DFT results

Crystal  Space group  Case  Theory  Remark  Result  experimental value
alpha-manganese telluride  -  neutral Te vacancy, Te-rich  r²SCAN+rVV10  -  formation energy before geometry optimization 3.71 eV; ΔM_tot 0.0 Bohr magnetons  -
Sb2TeSeBr2  Pm  -  DFT-r2SCAN  doubtful: it includes the strain energy of another functional's geometry  ΔH_mix relative to SbTeBr (P3m1) and SbSeBr (P3m1) 2.778 meV per atom  -
ordered ScGa0.5Al1.5  Fmmm, orthorhombic  -  DFT-r2SCAN  -  heat of formation -0.54 eV/atom  -
Sc3Te2Se  R-3m  start: r²SCAN  G0W0 from r²SCAN  -  τe at 2 eV (G₀W₀) 2.0 fs; inelastic mean free path of electrons at 2 eV from one-shot GW 0.4 nm; G0W0 hole lifetime at 2 eV 15.5 fs; inelastic scattering length of holes at 2 eV in the G0W0 approximation 7.4 nm; inelastic mean free path of electrons at 5 eV from one-shot GW 0.5 nm  -
Zr3Au4Al2  C2/m  -  DFT-r2SCAN  -  volume per atom 18.3 A^3/atom  -
Tl2MgVF6  Fm-3m  -  r²SCAN+U shifted to the HSE06 gap  -  zero-frequency electronic refractive index 1.79; high-frequency dielectric constant 3.20; refractive index at a wavelength of 589 nm 1.82; constringence 33; direct absorption onset at α = 1 μm⁻¹ 4.11 eV; calculated optical absorption onset relative to Eg 1.34 eV  -
Ba-Zn-Al compound BaZnAl  Cmcm, orthorhombic  -  r²SCAN+rVV10  elastically unstable  single-crystal elastic constant C44 8.8 GPa; single-crystal elastic constant C55 17.9 GPa; single-crystal elastic constant C66 -9.2 GPa  -
titanium palladium boride TiPd15B8  Cm, monoclinic  -  DFT-r2SCAN  -  G-modulus 45 GPa; Young's modulus of elasticity 125 GPa  -
Cs5AsSe4F2  Amm2, orthorhombic  -  r²SCAN+rVV10  -  electron effective mass along [100] 0.69 mₑ; me* along b 1.0 mₑ; me* along c 1.2 mₑ  -
CaCu5-type Co5Gd  -  -  DFT-r2SCAN  -  average Bader volume of Gd 16.2 Å³; average Bader volume of Co 13.4 Å³  -
potassium magnesium copper selenide KMgCuSe2  P2/c, monoclinic  -  DFT-PBEsol  doubtful  orientationally averaged effective hole mass (harmonic average) 1.126 mₑ  -
BaCl2·H2O  Pnma, orthorhombic  substitutional F on the O site, in the growth regime where the defect forms most readily  r²SCAN with HSE06 band edges  -  energy of formation for net charge +1 with the electron chemical potential at the VBM -0.47 eV; energy of formation for net charge -1 with the electron chemical potential at the VBM 5.31 eV  -
cesium silver antimony chloride double perovskite  -  -  BEEF-vdW  -  calculated bandgap 1.66 eV  -
Sr-Rh-Sn compound Sr3Rh4Sn13  Pm-3n, cubic  -  DFT-r2SCAN  -  G-modulus 34.7 GPa; Young's modulus of elasticity 90.3 GPa; Poisson's ratio σ 0.30; density 7.67 g/cm3; bulk modulus 75.9 GPa; universal elastic anisotropy index 0.14  -
HgSb2S2Cl2  C2/m, monoclinic  -  DFT-HSE06  -  calculated direct band gap 1.758 eV; orientationally averaged effective hole mass (harmonic average) 0.456 mₑ  -
TiNbMoGa  P4mm  -  DFT-r2SCAN  -  color coordinate L* 81; CIELAB a* 0.00; CIELAB b* (+ yellow, − blue) 0.00; metric chroma C*ab 1  -
Tl2MnIn2Cl6  C2/m  -  r²SCAN+U+rVV10  -  zz component of the In electric-field-gradient tensor in its principal axis system 5.82 ×10²¹ V/m²; ηQ(In) 0.96; abs(CQ) for In 109 MHz; frequency of the uppermost In NQR line 16.7 MHz  -
ScCoRuIn  F-43m  -  DFT-r2SCAN  -  In 5s orbital occupancy per atom 1.1; occupied In 5s band center relative to the Fermi level -6.26 eV; In 5p orbital occupancy per atom 2.4; occupied In 5p band center relative to the Fermi level -2.80 eV  -
AgNaP6O16  P1, triclinic  -  DFT-HSE06  -  calculated direct band gap 5.04 eV; calculated band gap with SOC 4.76 eV  -
niobium iridium gallium antimonide Nb2Ir2GaSb  I-42d, tetragonal  substitutional Te on the Sb site, in the growth regime where the defect forms most readily  r²SCAN with HSE06 band edges  further charges may be stable  defect formation energy E^f for a mid-gap Fermi level 0.11 eV  -
Ti-Rh-Ir compound Ti3RhIr2  Cmmm, orthorhombic  -  DFT-r2SCAN  -  ε1 at 633 nm 11; imaginary part of the relative permittivity at 633 nm 27  -
CuCaTeF  P4/nmm, tetragonal  biaxially strained by +1.5% in the (001) plane  LAK  -  E_strain 1.822 meV per atom; mean in-plane normal stress in the tension-positive convention 1.237 GPa  -
barium copper phosphide BaCu10P4  C2/m, monoclinic  -  DFT-r2SCAN  -  magnetization M 0.00 μB per atom  -
titanium rhodium silicide Ti3RhSi3  Cmcm, orthorhombic  -  DFT-r2SCAN  -  unscreened Drude plasma frequency ħω_p 2.49 eV; lowest unscreened intraband plasma energy over electric-field directions 2.08 eV; lowest bulk plasmon energy 19.31 eV; negative of the ratio of the real to the imaginary part of the permittivity at 633 nm 0.00; fraction of incident sunlight absorbed by an opaque specimen 44 %; T_lum (film thickness 10 nm) 26 %  -
73.4HfO2·15.8Al2O3·10.8Ta2O5 glass  -  -  r²SCAN+rVV10  a learned potential made the glass  density 8.06 g/cm3  -
Mg-Y-Ag compound Mg3Y4Ag  P4/mmm, tetragonal  -  DFT-PBEsol  -  D(E) averaged from about 0.2 eV below to about 0.2 eV above EF 1.052 states/eV per atom  -
La-Ag-Al compound La3AgAl  C2/m, monoclinic  -  DFT-r2SCAN  -  saturation magnetic polarisation Js 0.024 T; spin polarization at the Fermi level 8 %  -
Ac3O4I  P4/mmm  -  r²SCAN shifted to the HSE06 gap  -  direct absorption onset at α = 1 μm⁻¹ 4.29 eV; calculated optical absorption onset relative to Eg 0.44 eV; direct absorption onset at α = 10 μm⁻¹ 5.45 eV; direct-transition absorption coefficient α(589 nm) 0.00 per μm; η_max of an ideal 0.5 μm thick solar cell (direct transitions only) 0.0 %  -
Ta0.75Hf0.25Al3  I4/mmm  random alloy  DFT-r2SCAN  -  heat of formation -0.38 eV/atom  -
Ta-Co-Ga compound TaCo3Ga2  P-3m1, trigonal  -  DFT-r2SCAN  -  zz component of the Ta electric-field-gradient tensor in its principal axis system 0.94 ×10²¹ V/m²; ηQ(Ta) 0.00; abs(CQ) for Ta 72.0 MHz; frequency of the uppermost Ta NQR line 15.4 MHz; zz component of the Ga electric-field-gradient tensor in its principal axis system 0.54 ×10²¹ V/m²; ηQ(Ga) 0.00  -
D03 Fe3Ge  -  -  DFT-PBEsol  -  volume per atom 11.2 A^3/atom  Fe3Ge (P63/mmc): volume = 12.21 Å³/atom (diffraction)
Mg-Pt-Au-Ga compound Mg3PtAu2Ga3  P-62m, hexagonal  -  DFT-r2SCAN  -  average Bader volume of Mg 6.0 Å³; average Bader volume of Pt 26.0 Å³; average Bader volume of Au 30.6 Å³; average Bader volume of Ga 17.1 Å³  -